| formula | space group | case | observed | method | remark | result |
|---|---|---|---|---|---|---|
| BaYZn2 | P4/mmm | - | - | r2SCAN | - | calculated band gap Eg 0.00 eV |
| Ca3Al3P | P21/m | - | - | r2SCAN | - | density of states at the Fermi level 0.29 per eV per atom |
| L12 VIr3 | - | - | volume = 13.85 Å³/atom (diffraction) | SCAN+rVV10 | - | average volume per atom 13.2 Å3/atom |
| tetragonal MoSi2(001)/cubic AlP(110) stack | - | - | - | r²SCAN+rVV10 | this method failed a lab check: work of separation | interfacial work of separation 1.62 J m-2 |
| Mg6Pd3Sn | P-3m1 | - | - | r2SCAN | - | mass per unit volume 4.85 g/cm³; E_hull (compound itself excluded from the hull) 49 meV per atom; E_coh per atom 3.06 eV/atom; N(EF) 0.38 per eV per atom |
| PbZrO4 | I41/a | (112)-oriented surface, 2 O termination above O, from the bulk band edges | - | HSE06 | - | surface ionisation energy 8.01 eV |
| layered antiperovskite Na4OI2(001)/zircon-type ZrSiO4(110) stack | - | - | - | r²SCAN+rVV10 | - | interfacial work of separation 0.313 J m-2; minimum interfacial distance 2.48 Å; dipole-induced potential shift at the interface -0.344 eV |
| Mg2HfZr3N6 | C2/m | - | - | r2SCAN | - | mean Bader effective charge QB of Mg 1.73 e; mean Bader effective charge QB of Hf 2.26 e; mean Bader effective charge QB of Zr 2.13 e; mean Bader effective charge QB of N -2.02 e |
| Ca3Ge4 | P63/m | As at the Ge position (As_Ge), site 12i at 0.09 0.35 0.1, in the growth that favours it most | - | r²SCAN with HSE06 band edges | - | defect formation energy ΔHD,q (q = +1, EF = EV) 0.21 eV; defect formation energy ΔHD,q (q = 0, EF = EV) 0.90 eV |
| Eu(OH)3 | P63/m | - | - | r2SCAN | - | magnetization 1.10 T |
| TaVFe2P2 | Pmn21 | - | - | PET-OMat-S (machine-learned potential) | - | isotropic shear modulus μ (Hill approximation) 133.9 GPa; Young's modulus (Voigt–Reuss–Hill average) 339.5 GPa; highest Gamma-point phonon wavenumber of the calculated cell 431.7 cm^-1; VFeP–TaFeP mixing energy (Pnma endmembers as reference) 8.772 meV per atom; Poisson's ratio from the Hill-averaged bulk and shear moduli 0.268; longitudinal acoustic velocity (polycrystalline average) 6.749 km s⁻¹ |
| Cd2SnGeP4 | I-4 | electrons | - | r²SCAN + SOC | - | highest power factor normalised by the relaxation time at 300 K with a Seebeck coefficient of magnitude no less than 100 microvolts per K 1.1 ×10¹⁰ W/(m K² s) |
| Hf5Fe4Al | P4/mmm | - | - | PBEsol | - | net magnetic moment μ 0.10 μ_B/atom |
| a-SiB7.5N4 (ρ = 2.116 g/cm³) | - | - | - | r²SCAN+rVV10 | a learned potential made the glass; this method failed its lab check; its conductivities tend to be low | 600 K thermal conductivity by the Allen-Feldman (AF) method 1.72 W m-1 K-1 |
| LuBr3 | R-3 | - | - | r²SCAN + SOC | - | Eg (r2SCAN+SOC) 4.33 eV |
| AgReO4 | I41/a | - | - | GW (G₀W₀@r²SCAN) | - | calculated band gap Eg 4.15 eV |